DFT results

[r²SCAN] CuScAs2O7 (C2) (remark: signs depend on the cell's orientation): piezoelectric constant e34 = 0.86 C/m², piezoelectric constant e36 = 0.66 C/m²
[DFT-LDA] SrCa2SSe2 (Immm), (001) biaxial strain, ε = -3.6%: lowest Γ-point phonon frequency excluding acoustic modes (imaginary reported as negative) = 113.0 cm-1
[r²SCAN] HoFe2Ge2 (I4/mmm): bulk modulus K = 116 GPa
[HSE] BaCoN3 (C2/m): optical dielectric constant = 5.79, index of refraction = 2.41, birefringence Δn = 1.249, below-gap reflectance = 0.170, high-frequency polarizability α∞ = 13.8 Å³ per formula unit
[r2SCAN+rVV10] RbHg3Br7 (C2/m): interlayer spacing in the crystal = 5.71 Å, nearest atom-pair distance across the interlayer gap = 3.17 Å
[r2SCAN+rVV10] InSnAsSe (P3m1): bulk-to-shear modulus ratio = 1.65, longitudinal wave velocity = 3.15 km/s, transverse speed of sound = 1.82 km/s, mean sound velocity vm = 2.02 km/s, TD = 196 K, minimum phonon thermal conductivity = 0.40 W/m-K
[r²SCAN] YGe3 (Cmcm): hyperbolic spectral bandwidth Δ(ħω) = 0.00 eV, average interband dielectric loss factor ε″ over the 800–2500 nm band = 42
[r²SCAN] Y3Pd2Ag (Cmmm): ωp = 5.58 eV, root-mean-square Fermi velocity = 6.26 ×10⁵ m/s, λ × ρ0 = 10.3 ×10⁻¹⁶ Ω m², lowest Drude plasma frequency = 5.19 eV, maximum plasma energy ħω_p = 5.80 eV, best-axis ρλ = 9.60 ×10⁻¹⁶ Ω m²
[r²SCAN] Sc2Pt3In (P-3m1): L* value = 76, a* = 10, colour coordinate b* = 26, chroma (C*ab) = 28
[r2SCAN+U] cubic quadruple perovskite SrMn7O12: ωp = 2.76 eV, root-mean-square Fermi velocity = 4.95 ×10⁵ m/s, λ × ρ0 = 32.1 ×10⁻¹⁶ Ω m², transport spin polarisation = 100 %
[r²SCAN] RbCd5 (P6/mmm), lattice parameters set to RbAu5 values: nearest-neighbor distance averaged over all atoms = 2.893 Å, average distance from the Cd site to the atoms in its nearest-neighbour shell = 2.839 Å
[PET-OMat-S (machine-learned potential)] CaPb2Hf3O9 (Cmmm), external pressure of 4.5 GPa: mean atomic volume = 13.8 Å³/atom
[r2SCAN shifted to the HSE06 gap] CsSeF6 (R-3m): calculated E_onset − Eg = 0.06 eV, photon energy at which the direct absorption coefficient reaches 10 μm⁻¹ = 1.93 eV, absorption coefficient at 589 nm from direct transitions = 0.20 per μm, maximum theoretical PV efficiency for a 0.5-micrometer-thick absorber (direct absorption only) = 7.0 %
[r2SCAN+rVV10 and r2SCAN] HgZn2Te3 (Cc): second-order elastic constant C11 = 82.0 GPa, second-order elastic constant C12 = 36.0 GPa, second-order elastic constant C13 = 30.2 GPa, second-order elastic constant C22 = 82.6 GPa, second-order elastic constant C23 = 30.0 GPa, second-order elastic constant C33 = 86.6 GPa
[r2SCAN with HSE06 band edges] celestine (SrSO4), O_i defect, at the chemical potential limit most favorable to the defect: midgap formation energy = 2.72 eV
[HSE] double perovskite Ba2MgMoO6: calculated direct band gap = 3.51 eV [experiment: band gap 2.7 eV (powder, diffuse reflectance)]
[r2SCAN+rVV10] LiGaHfCl6 (P-31c): electric field gradient Vzz at Li = -0.005 ×10²¹ V/m², EFG asymmetry (Li) = 0.00, unsigned quadrupole coupling constant (QCC) of Li = 0.0052 MHz, highest Li NQR frequency = 0.0026 MHz, electric field gradient Vzz at Ga = -0.36 ×10²¹ V/m², EFG asymmetry (Ga) = 0.00
[r²SCAN] ZnMoO4 (P21/c): mean atomic volume = 13.9 Å³/atom [experiment: ZnMoO4 (P-1): volume 14.27 Å³/atom (diffraction)]
[r²SCAN] Ruddlesden–Popper Gd2Ti2O5S2: electron effective mass = 0.93 mₑ
[r2SCAN+rVV10] amorphous As47Ge22Se31 (remark: a learned potential made the glass): specific heat capacity in the harmonic approximation at 500 K = 0.323 J/g·K, specific heat capacity in the harmonic approximation at 600 K = 0.325 J/g·K
[HSE] Na3PaZr2Se6 (P-1): calculated VBM–CBM gap = 0.00 eV
[HSE] GaAl2P3 (Cc): optical dielectric constant = 7.76, index of refraction = 2.78, birefringence Δn = 0.002, below-gap reflectance = 0.222, high-frequency polarizability α∞ = 20.3 Å³ per formula unit
[r²SCAN] BeZn4Te5 (R3m): lowest Γ-point phonon frequency excluding acoustic modes (imaginary reported as negative) = 32.67 cm-1, average lattice thermal conductivity at 300 K = 16.14 W/m-K, lattice thermal conductivity perpendicular to the c axis at 300 K = 17.16 W/m-K, average κL at 300 K (isotopically pure) = 16.80 W/m-K
[r²SCAN] VSi2 on a Si(110) substrate, with interfacial Sc: energy per unit interface area = 1.06 J/m²
[HSE] BeCr2PaO6 (P1): largest unsigned sphere-projected magnetic moment among chromium sites = 3.03 μB
[r2SCAN + spin-orbit coupling] Cu3PO4 (I-42m) (remark: The undoped crystal's own electrons and holes change the coefficient by 10 μV/K or more up to 10²¹ per cm³ at 300 K, up to 10²¹ at 600 K and up to 10²¹ at 900 K, and the second set's often at heavier doping and lower temperature too. Those values, of which some even have their sign reversed, hang on the overlap, and on giving electrons and holes the same relaxation time. r2SCAN can close a real gap. HSE06 gives these bands a gap of 1.26 eV): undoped a-axis Seebeck coefficient at 300 K = 9 μV/K, undoped a-axis Seebeck coefficient at 600 K = -18 μV/K, undoped a-axis Seebeck coefficient at 900 K = -41 μV/K, thermoelectric power of the undoped crystal parallel to the c axis at 300 K = -22 μV/K, thermoelectric power of the undoped crystal parallel to the c axis at 600 K = -53 μV/K, thermoelectric power of the undoped crystal parallel to the c axis at 900 K = -68 μV/K
[r²SCAN] LaSc4Pd5 (P4/mmm): R at λ = 450 nm = 34 %, R at λ = 550 nm = 45 %, R at λ = 633 nm = 56 %, R at λ = 650 nm = 58 %
[r2SCAN, from the Fermi surface] NaCaIn2S4 (Imma): mean free-carrier plasma frequency ωpl = 1.17 eV
[r²SCAN] (10-10)-oriented 2H delafossite CuAlO2 surface, terminated by CuO2 over 2 Al: surface energy per unit area = 1.15 J/m²
[r2SCANh] Ca3Sn2O7 (Cmc21): E_f = -2.61 eV per atom
[r²SCAN] Au4ZnIn (P21/m): mean Bader basin volume V_Bader of Au = 20.0 Å^3, mean Bader basin volume V_Bader of Zn = 11.8 Å^3, mean Bader basin volume V_Bader of In = 16.1 Å^3
[r2SCAN+U] Co2SiO4 (Fd-3m): mean phonon frequency ⟨ω⟩ for Co atoms = 217 cm-1, mean phonon frequency ⟨ω⟩ for Si atoms = 559 cm-1, mean phonon frequency ⟨ω⟩ for O atoms = 492 cm-1